Calculated properties

When LiZn [Pmma] is calculated with DFT-PBEsol (remark: doubtful: the cell and its end members may not have kept one structure), the ΔH_mix from the P63/mmc end members Li and Zn is -152.8 meV atom⁻¹.

We ran DFT-r2SCAN on orthorhombic EuB2O3F2 [Pnc2, orthorhombic] and found that its average volume per atom is 9.7 Å^3/atom.

When orthorhombic Ge2Se3 [Cmc21, orthorhombic] is calculated with HSE06 with spin-orbit coupling, the theoretical energy band gap is 1.44 eV. In the lab, Ge2Se3 (amorphous) shows an optical gap of 1.8 eV.

We ran GW (G0W0@PBE) on antifluorite Li2Te [Fm-3m, cubic] and found that its theoretical minimum direct band gap is 4.696 eV.

When a 20-µm-thick zinc-blende AlN drift layer with a doping concentration of 2×10¹⁵ cm⁻³ is calculated with VASP (mBJ), the reverse breakdown voltage VBR is 6640 V, the critical field Ec is 3.75 MV/cm, the E(αn = 10⁴ cm⁻¹) is 3.99 MV/cm and the drift velocity of electrons at the breakdown electric field is 0.970 10⁷ cm/s.

We ran optB88-vdW on the (001) face of m-HfO2 (10.3 Å slab) and found that its theoretical energy band gap is 3.72 eV. Measurements on bulk HfO2 (monoclinic, P21/c) find a band gap of 5.8 eV.

We ran DFT-PBEsol on orthorhombic ZrNbP [Pnma, orthorhombic] (ε_biax = +2.4% in the (001) plane) and found that its N(E) within ~0.4 eV of EF is 0.444 states/eV per atom, its E_strain is 21.25 meV atom⁻¹ and its direction-averaged in-plane stress σip (positive for tension) is 8.371 GPa.

When tetragonal SrCuSi2O6 [P4/m, tetragonal] is calculated with DFT-r2SCAN, the density ρ is 3.65 g/cc, the energy above the lowest-energy combination of other phases is 62 meV atom⁻¹ and the cohesive energy per atom is 5.84 eV per atom.

We ran PBE+D3(BJ) on an atomically thin sheet of tetragonal SnCuO2 [P4mm, tetragonal] (layer count 2) and found that its cleaving energy is 0.39 J/m².

We ran the Wannier-Mott model (on r2SCAN's masses and permittivity) on orthorhombic BaCdS2 [Pnma, orthorhombic] and found that its exciton radius in the hydrogenic Wannier-Mott model is 11.4 Å and its Wannier-Mott exciton binding energy is 0.112 eV.

We ran DFT-HSE06 on rock-salt SrS [Fm-3m] (at 8 GPa) and found that its theoretical minimum direct band gap is 3.631 eV. Experimentally, SrS (NaCl structure, Fm-3m) at ambient pressure has a smallest direct gap of 4.83 eV (2 K, at X).

When PbF2 [Fm-3m] is calculated with DFT (LDA), the average volume per atom is 16.3 Å^3/atom. In the lab, it shows a volume of 18.02 Å³/atom (diffraction).